Computed values

compound & space group & system & method & result & lab value \\
\hline
Sc3Hf2Si3 & P63/mcm & - & r2SCAN & ρ 6.23 g/cc; decomposition energy ΔE$_{d}$ (compound minus competing phases) 54 meV atom⁻¹; energy of cohesion 5.61 eV per atom; DOS(E$_{F}$) 0.77 per eV per atom & - \\
Ca$_{4}$Cl$_{16}$Cs$_{5}$Rb$_{3}$ & P4mm & - & r²SCAN+rVV10 & ρ 2.88 g/cc; decomposition energy ΔE$_{d}$ (compound minus competing phases) 19 meV atom⁻¹; energy of cohesion 3.85 eV per atom & - \\
Br$_{6}$CrPbRb$_{2}$ & P$\bar{1}$ & - & r²SCAN+rVV10 & ρ 4.69 g/cc; decomposition energy ΔE$_{d}$ (compound minus competing phases) 9 meV atom⁻¹; energy of cohesion 3.17 eV per atom & - \\
monoclinic double perovskite NbO$_{6}$Sr$_{2}$Y & - & - & PBE & ρ 5.24 g/cc; decomposition energy ΔE$_{d}$ (compound minus competing phases) -12 meV atom⁻¹; energy of cohesion 6.42 eV per atom & - \\
As$_{2}$Cu$_{2}$Na$_{2}$Sr & P6$_{3}$/mmc & - & r2SCAN & ρ 4.68 g/cc; decomposition energy ΔE$_{d}$ (compound minus competing phases) 69 meV atom⁻¹; energy of cohesion 3.10 eV per atom; DOS(E$_{F}$) 0.09 per eV per atom & - \\
F$_{6}$PdSn & R$\bar{3}$ & - & r2SCAN & ρ 4.99 g/cc; decomposition energy ΔE$_{d}$ (compound minus competing phases) -58 meV atom⁻¹; energy of cohesion 3.81 eV per atom & - \\
double perovskite CrFeLa$_{2}$O$_{6}$ & P2$_{1}$/c & - & r2SCAN & ρ 6.69 g/cc; decomposition energy ΔE$_{d}$ (compound minus competing phases) 7 meV atom⁻¹; energy of cohesion 6.29 eV per atom & - \\
LiNbO3-type LiO$_{3}$Ta & - & - & PBE & ρ 7.23 g/cc; decomposition energy ΔE$_{d}$ (compound minus competing phases) -34 meV atom⁻¹; energy of cohesion 6.53 eV per atom & density 7450 kg/m³, or 7.45 g/cm³ (single crystal, trigonal 3m) \\
La$_{2}$O$_{2}$Sb & Ibam & - & PBE & ρ 6.02 g/cc; energy of cohesion 6.19 eV per atom & - \\
Bi$_{2}$Cs$_{2}$O$_{11}$Re$_{2}$ & P3 & - & r2SCAN & ρ 5.37 g/cc; energy of cohesion 4.83 eV per atom & - \\
C15 HfV$_{2}$ & - & - & r2SCAN & ρ 9.34 g/cc; DOS(E$_{F}$) 1.50 per eV per atom & density 9.3 g/cm³ (Laves C15) \\
Nb2C & P-3m1 & - & r²SCAN+rVV10 & ρ 7.80 g/cc; decomposition energy ΔE$_{d}$ (compound minus competing phases) 11 meV atom⁻¹; energy of cohesion 7.68 eV per atom; DOS(E$_{F}$) 0.28 per eV per atom & density 7.85 g/cm³ (Mo2C type, x-ray); Nb2C (hexagonal, P63/mmc): cohesive energy 8.1 eV per atom (atomization energy from thermochemical data at 298 K) \\
Hg3F2 & Pa-3 & - & r²SCAN+D4 & ρ 9.43 g/cc; decomposition energy ΔE$_{d}$ (compound minus competing phases) 158 meV atom⁻¹ & - \\
B$_{4}$CrY & Cmmm & ISPIN = 1 & r2SCAN & ρ 5.24 g/cc; energy of cohesion 6.05 eV per atom; DOS(E$_{F}$) 0.06 per eV per atom & B4CrY (B4CrY type, Pbam): density 5.14 g/cm³ \\
CNORb & Cmc2$_{1}$ & - & r2SCAN & ρ 2.78 g/cc; energy of cohesion 5.06 eV per atom & - \\
K3IO & Pm-3m & - & r2SCAN & ρ 2.901 g/cc; nearest-neighbor distance averaged over all atoms 2.870 Å; a-axis lattice constant 5.301 Å; I-site bond length averaged over the 12 nearest neighbours 3.748 Å & a = 5.283 Å (diffraction structure determination) \\